Simulation summary

InSbS2 (Pc) by DD-RSH-CAM with spin-orbit coupling => calculated band gap 0.81 eV
Cd3GaSb3 (Pca21) by r2SCAN+rVV10 => calculated band gap 0.00 eV
Rb2CuVS4 (Fddd) by DFT-HSE06 => calculated band gap 2.32 eV
orthorhombic Li₂Al₂Si (Fdd2) by DFT-r2SCAN => calculated band gap 0.00 eV
monoclinic strontium metaniobate (P2₁/c) by DFT-r2SCAN => calculated band gap 3.53 eV; vs experimental value: band gap = 4.18 eV (powder, UV-vis diffuse reflectance absorption edge)
Ti2ReTc (Fm-3m) by DFT-r2SCAN => calculated band gap 0.00 eV
hexagonal Pb₂CGe (P6₃mc) by LAK => calculated band gap 0.00 eV
tetragonal rubidium superoxide (I4/mmm) by PBE+D3 => calculated band gap 0.00 eV
Zr2P3Se (P4mm) by r2SCAN+rVV10 => calculated band gap 0.00 eV
trigonal Au₃Pb₂Bi (P3m1) by DFT-r2SCAN => calculated band gap 0.00 eV
tetragonal KMgP (P4/nmm) by DFT-HSE06 => calculated band gap 2.52 eV
rhombohedral Cs₃AgS₂ (R3̄c) by GW (G₀W₀@HSE06) => calculated band gap 4.13 eV
Li6BeON2 (R-3m) by DFT-HSE06 => calculated band gap 3.40 eV
karelianite (vanadium trioxide), biaxially strained by -3% in the (101̄0) plane by DFT-r2SCAN => calculated band gap 0.00 eV; vs experimental value: unstrained V2O3 (phase not stated): band gap = 0.6 eV (approximate, insulating phase below about 150 K)
monoclinic InSb₂S₄I (C2/m) by DFT-HSE06 => calculated band gap 2.10 eV
cubic CoW₂ (Fm3̄m) by DFT-PBE => calculated band gap 0.00 eV
orthorhombic K₂SiAs₂ (Ibam) by DFT-HSE06 => calculated band gap 1.71 eV
B2 ScAg (Pm-3m), +1% uniaxial strain along [001] by DFT-PBEsol => calculated band gap 0.00 eV
cubic ordered Ba₀.₅Sr₀.₅Hf₀.₅Ti₀.₅O₃ (F4̄3m) by DFT-PBEsol => calculated band gap 2.47 eV
tetragonal ordered AlP₀.₅Sb₀.₅ (P4̄m2), P = 4 GPa by SCAN => calculated band gap 0.77 eV
GeSiC2 (R3m), +0.8% biaxial strain in the (0001) plane by GFN1-xTB (tight binding) => calculated band gap 0.79 eV
tetragonal Sr₂CuO₄ (I4/mmm) by DFT-r2SCAN => calculated band gap 0.00 eV
cubic ZrPtGe (F4̄3m) by DFT-HSE06 => calculated band gap 1.67 eV
cubic Na₂LiSbSe₃ (P2₁3) by DFT-r2SCAN => calculated band gap 2.38 eV